Calculated properties

- B₂ErIr₃ in P6/mmm, no. 191: r²SCAN average volume per atom 13.2 A^3/atom; vs expt.: B2ErIr3 (C2/m): volume = 13.11 Å³/atom (diffraction)
- LaFeC2 in Cc: r²SCAN heat of formation -0.20 eV per atom